Simulation summary

According to r2SCAN+D3(BJ)-ATM, MgCdZnS$_{3}$ (#8) (remark: without LO-TO splitting) has a highest zone-center phonon frequency of 359 cm⁻¹.

According to r2SCAN, BaCuAs (#187) (at the lattice parameters of BaCuP) (remark: without LO-TO splitting) has a highest zone-center phonon frequency of 223 cm⁻¹.

According to r2SCAN, MgHfO$_{3}$ (#148) (remark: without LO-TO splitting) has a highest zone-center phonon frequency of 675 cm⁻¹.

According to HSE06+D3(BJ), Cu2SnCl6 (R3) (-3% biaxial strain in the (0001) plane) (remark: without LO-TO splitting) has a highest zone-center phonon frequency of 324 cm⁻¹.

According to r2SCAN, HgTl$_{2}$PbBr$_{4}$ (#12) (-0.75% (010) biaxial strain) (remark: without LO-TO splitting) has a highest zone-center phonon frequency of 128 cm⁻¹.

According to r2SCAN, ordered Sc$_{0.125}$Ga$_{0.875}$N (#8) (remark: without LO-TO splitting) has a highest zone-center phonon frequency of 711 cm⁻¹.

According to r2SCAN+U, Pr3Mn2Sb3O14 (R-3m) (remark: has imaginary modes; without LO-TO splitting) has a highest zone-center phonon frequency of 749 cm⁻¹.

At the r2SCAN level, Na$_{2}$PdF$_{4}$ (#14) (remark: without LO-TO splitting) shows a highest zone-center phonon frequency of 547 cm⁻¹.

According to PBEsol, Lu2O3 (C2/m) (remark: without LO-TO splitting) has a highest zone-center phonon frequency of 627 cm⁻¹. As measured, Lu2O3 (Ia-3) has a highest zone-centre phonon of 612 cm⁻¹ (Raman).

At the r2SCAN level, CuCd$_{2}$GaS$_{4}$ (#8) (remark: without LO-TO splitting) shows a highest zone-center phonon frequency of 341 cm⁻¹.

At the LDA level, AgAl$_{2}$Se$_{4}$ (#111) (remark: without LO-TO splitting) shows a highest zone-center phonon frequency of 396 cm⁻¹.

According to r2SCAN, Cs2MoCl4Br2 (I4/mmm) (remark: without LO-TO splitting) has a highest zone-center phonon frequency of 318 cm⁻¹.

According to PBEsol, TiTaCu2Ge4 (P4mm) (remark: without LO-TO splitting) has a highest zone-center phonon frequency of 272 cm⁻¹.

At the r2SCAN+rVV10 level, h-BN (2 GPa) (remark: without LO-TO splitting) shows a highest zone-center phonon frequency of 1371 cm⁻¹. Measurements on BN (hexagonal, P63/mmc) at ambient pressure find a highest zone-centre phonon of 1370 cm⁻¹ (Lorentz oscillator parameters from literature infrared data).

At the PBEsol level, MgHgZnS3 (P3m1) (remark: without LO-TO splitting) shows a highest zone-center phonon frequency of 397 cm⁻¹.

At the r2SCAN level, Ba$_{2}$ZnS$_{2}$F$_{2}$ (#115) (remark: without LO-TO splitting) shows a highest zone-center phonon frequency of 321 cm⁻¹.

According to r2SCAN, Ba$_{5}$ZrN$_{4}$F$_{2}$ (#38) (remark: has imaginary modes; without LO-TO splitting) has a highest zone-center phonon frequency of 637 cm⁻¹.

According to r2SCAN+rVV10, CaSnI4 (C2/m) (remark: without LO-TO splitting) has a highest zone-center phonon frequency of 195 cm⁻¹.

According to PBEsol, Sc3Ir2In3 (P-62m) (remark: without LO-TO splitting) has a highest zone-center phonon frequency of 244 cm⁻¹.

According to BEEF-vdW, rock-salt SnTe (#225) (remark: negative for an imaginary frequency, so the structure is unstable in this method; without LO-TO splitting) has a highest zone-center phonon frequency of -58 cm⁻¹. Measurements on SnTe (Fm-3m) find a zone-centre TO phonon of 3.2 meV (rock salt, 4 K).

According to HSE06, defect chalcopyrite ZnGa$_{2}$S$_{4}$ (#82) (remark: without LO-TO splitting) has a highest zone-center phonon frequency of 365 cm⁻¹.

At the r2SCAN level, ZrCuGa (#194) (remark: has imaginary modes; without LO-TO splitting) shows a highest zone-center phonon frequency of 252 cm⁻¹.

At the r2SCAN level, Ge$_{2}$B$_{2}$O$_{5}$ (#1) (remark: without LO-TO splitting) shows a highest zone-center phonon frequency of 1367 cm⁻¹.

At the PET-OMAD-S (machine-learned potential) level, WC-type MoN (#187) (remark: without LO-TO splitting) shows a highest zone-center phonon frequency of 483 cm⁻¹.

According to r2SCAN+rVV10, Ge$_{3}$As$_{2}$Se$_{6}$ (#166) (remark: has imaginary modes; without LO-TO splitting) has a highest zone-center phonon frequency of 230 cm⁻¹.

At the r2SCAN level, ScCoIr$_{2}$B$_{2}$ (#66) (+2% (010) biaxial strain) (remark: without LO-TO splitting) shows a highest zone-center phonon frequency of 782 cm⁻¹.

According to PBEsol, NaLaSn2O6 (R3) (remark: without LO-TO splitting) has a highest zone-center phonon frequency of 726 cm⁻¹.

At the r2SCAN level, pyrite-type SnO$_{2}$ (#205) (uniaxial strain ∥ [111]: +1%, transverse dimensions constant) (remark: without LO-TO splitting) shows a highest zone-center phonon frequency of 647 cm⁻¹. As measured, unstrained SnO2 (rutile (cassiterite), P42/mnm) has a highest zone-centre phonon of 773 cm⁻¹ (Raman).

At the optPBE-vdW level, IrSF (P3m1) (remark: without LO-TO splitting) shows a highest zone-center phonon frequency of 452 cm⁻¹.

At the r2SCAN level, C49 ZrSi$_{2}$ (under biaxial strain of -3% in the (001) plane, other dimensions fixed) (remark: without LO-TO splitting) shows a highest zone-center phonon frequency of 480 cm⁻¹.

According to PBEsol+U, NaEu(C$_{2}$O$_{4}$)(SO$_{3}$)·3H$_{2}$O (#2) (remark: without LO-TO splitting) has a highest zone-center phonon frequency of 3534 cm⁻¹.

According to PBEsol, Cu$_{2}$Ga$_{2}$Se$_{3}$Te (#5) (shear strain of +3.6% between the [100] and [010] directions) (remark: without LO-TO splitting) has a highest zone-center phonon frequency of 240 cm⁻¹.